| compound | space group | case | theory | remark | mean atomic volume [A^3/atom] | experiment |
|---|---|---|---|---|---|---|
| Zn5S3SeTe | #160 | - | HSE12s | - | 22.3 | - |
| 4H-ZnS | #186 | 5 GPa | PET-OMat-S (machine-learned potential) | - | 19.0 | ZnS (4-layer polytype, P63mc) at ambient pressure: volume = 19.81 Å³/atom (diffraction) |
| SrTiSi2O7 | #63 | - | SevenNet-l3i5 (machine-learned potential) | - | 12.9 | - |
| Nb2MoPt | #123 | - | PET-MAD-S 1.6 (machine-learned potential) | - | 16.7 | - |
| Ca2MgPAs | #36 | - | LDA | - | 23.1 | - |
| K2RuF6 | P-3m1 | - | LDA | - | 13.1 | - |
| Ti2Cr3 | #139 | - | GGA-PBEsol | - | 12.9 | - |
| HfTa2B6 | #191 | - | r²SCAN | - | 9.3 | - |
| TiTa5Ru6 | #71 | - | r²SCAN | - | 15.5 | - |
| Al2S2Se | I41md | - | optB88-vdW | - | 24.3 | - |
| CsRb2PuCl5 | #71 | - | r2SCAN+U | - | 37.8 | - |
| GeO2N | #6 | - | r2SCAN+rVV10 | - | 14.2 | - |
| CaTi2Ir2 | #139 | - | SevenNet-l3i5 (machine-learned potential) | - | 19.8 | - |
| HfSnPt2S8 | #10 | - | rev-vdW-DF2 | - | 20.6 | - |
| C2H6Se6 | #14 | - | r2SCAN+D3(BJ) | - | 18.6 | - |
| Ta5WCo6 | Immm | - | r2SCAN+rVV10 | doubtful: a missing or small moment may come from starting with too little spin, or none | 13.7 | - |
| K3RbMgAs2 | #160 | - | r²SCAN | - | 40.1 | - |
| VPd2Al | #225 | - | GGA-PBEsol | not the ground state | 14.3 | - |
| Mn4PdPtNi4 | P4/m | - | PET-OMat-S (machine-learned potential) | - | 12.9 | - |
| Ac5RuS4 | #87 | - | r²SCAN | - | 29.1 | - |
| AgMg2InSe4 | #121 | - | r2SCAN+rVV10 | - | 26.8 | - |
| Re4O9Cl8 | #2 | - | r2SCAN+rVV10 | - | 20.6 | volume = 21.64 Å³/atom (diffraction) |
| ZrRh5Zn2 | I4/mmm | - | r²SCAN | - | 14.3 | - |
| CsV(C2O4)2·6H2O | #12 | - | r2SCAN+U+rVV10 | - | 10.3 | - |
| Ba2Zn4AlSn3 | #115 | - | r²SCAN | - | 24.6 | - |
| K3La2ThS6 | #12 | - | r2SCAN+rVV10 | - | 27.9 | - |
| ZrNiIr2 | #123 | - | r²SCAN | - | 14.7 | - |
| V5WRu4 | #123 | - | r2SCAN+SOC | - | 13.6 | - |
| Ti3Se2 | I4/mmm | - | HSE06+D3(BJ) | - | 16.8 | - |
| MgAu2AgAl2 | #164 | - | OFR2 | - | 16.5 | - |
| CoRh3Sn8 | P422 | - | HSEsol | - | 18.5 | - |
| TiVB4 | #71 | - | r²SCAN | - | 8.1 | - |